DFT-r2SCAN run on YAlNAs in P3m1 finished: volume = 20.3 Å³/atom
DFT-HSE06 run on hexagonal TmBS₃ in P6₃/m, hexagonal finished: E_f = -1.26 eV/atom
DFT-HSE06 run on cubic PaIrSn in F-43m, cubic finished: calculated Eg = 0.89 eV
DFT-r2SCAN run on CuPtO2 in Pmmm finished: volumetric mass density = 10.14 g cm⁻³, energy relative to competing phases = 60 meV/atom, E_coh per atom = 4.42 eV/atom, D(EF) = 0.35 per eV per atom
PBE+D3(BJ) run on wurtzite BP in P63mc, at 4 GPa finished: volume = 11.2 Å³/atom [measured: BP (F-43m) at ambient pressure: volume 11.68 Å³/atom (diffraction)]
DFT-PBE run on orthorhombic HfMo₅Si₄ in Amm2, orthorhombic finished: volumetric mass density = 8.52 g cm⁻³, energy relative to competing phases = 159 meV/atom, E_coh per atom = 5.97 eV/atom, D(EF) = 0.69 per eV per atom
DFT-r2SCAN run on LiNbO3-type MgGeO₃ finished: calculated minimum direct band gap = 3.68 eV [measured: MgGeO3 (Pbca): optical gap 5.68 eV (polycrystal, 295 K, diffuse reflectance)]
MEAM (force field) run on B20 PdAl, (001) slab, 9.8 Å slab finished: surface energy = 1.29 J/m^2
DFT-r2SCAN run on hexagonal NdBeSi in P6₃/mmc, hexagonal, (10-13) slab finished: surface energy = 1.56 J/m^2
optB86b-vdW run on hexagonal LiNbO₂ in P6₃/mmc, hexagonal, at 8 GPa finished: orientationally averaged effective hole mass (harmonic average) = 0.618 m_e
r2SCAN+rVV10 run on MoTcCl7 in C2/m finished: volumetric mass density = 3.51 g cm⁻³, energy relative to competing phases = 22 meV/atom, E_coh per atom = 3.54 eV/atom
rev-vdW-DF2, an upper bound run on monoclinic Sn₃F₈ in P2₁/c, monoclinic finished: ferroelectric double-well depth = 0.0 meV/atom, polarisation switching energy barrier Eb = 0.0 meV/atom
DFT-PBE run on monoclinic Li₃(N₃)Cl₂ in C2/m, monoclinic, compare: mixture finished: Eg (PBE) = 4.23 eV
r2SCAN+U run on trigonal Fe₁₅MoO₂₄ in P-3m1, trigonal finished: maximum local moment m_max = 3.92 μ_B
DFT-r2SCAN run on K2TeO4 in Fd-3m finished: volumetric mass density = 3.58 g cm⁻³, energy relative to competing phases = 68 meV/atom, E_coh per atom = 3.68 eV/atom
DFT-r2SCAN run on alpha-ZnP₂O₆ finished: volumetric mass density = 3.63 g cm⁻³, energy relative to competing phases = -37 meV/atom, E_coh per atom = 5.03 eV/atom [measured: ZnP2O6 (amorphous): density 2.88 g/cm³ (melt-quenched glass)]